{"compound": "tetragonal intermetallic LaCuZnGa2", "space_group": "I-4m2", "method": "GGA-PBEsol", "compression modulus [GPa]": 90}
{"compound": "ramsdellite-type O2Ti", "experiment": "volume 11.43 Å³/atom (diffraction)", "method": "SevenNet-0 (machine-learned potential)", "cell volume per atom [Å3/atom]": 11.8}
{"compound": "WO3", "space_group": "Pbcn", "system": "+3.6% uniaxial strain along [001]", "method": "PET-OMat-S (machine-learned potential)", "remark": "doubtful", "strain energy per atom [meV per atom]": 11.49, "tension-positive uniaxial stress [GPa]": 5.976}
{"compound": "θ-MnN", "system": "-1.5% strain applied along the [110] axis", "method": "HSE", "cell volume per atom [Å3/atom]": 9.4}
{"compound": "orthorhombic intermetallic CaAgSn", "space_group": "Imm2", "method": "r²SCAN", "Ag 4d electron count per atom (filled states)": 9.8, "normalized first moment of the occupied Ag 4d projected density of states about EF [eV]": -4.86, "Sn 5s electron count per atom (filled states)": 1.6, "normalized first moment of the occupied Sn 5s projected density of states about EF [eV]": -7.25, "Sn 5p electron count per atom (filled states)": 3.7, "normalized first moment of the occupied Sn 5p projected density of states about EF [eV]": -1.92}
{"compound": "tetragonal intermetallic Pd2InTi", "space_group": "P4/mmm", "method": "HISS", "cell volume per atom [Å3/atom]": 16.5}
{"compound": "B-Nb2O5", "space_group": "C2/c", "system": "chromium incorporated on the niobium sublattice", "method": "r2SCAN with HSE06 band edges", "zero-phonon transition energy for hole capture by the q = -1 defect [eV]": 2.24, "lattice relaxation energy for hole capture by the -1 charge state [eV]": 0.79, "average phonon energy for hole capture in charge state -1 [meV]": 77, "lower-bound Huang-Rhys factor for capture of a hole by the defect with charge -1": 10.2, "classical energy barrier for hole capture by multiphonon emission at charge -1 [eV]": 0.67, "luminescence peak if a centre of charge -1 captures a hole radiatively [eV]": 1.46}
{"compound": "Ruddlesden–Popper O7Ru2Sr3", "space_group": "Ccce", "system": "at 300 kelvin", "method": "r²SCAN", "frequency at which the normalised accumulated lattice thermal conductivity reaches 50% [cm-1]": 112, "frequency at which the normalised accumulated lattice thermal conductivity reaches 90% [cm-1]": 583}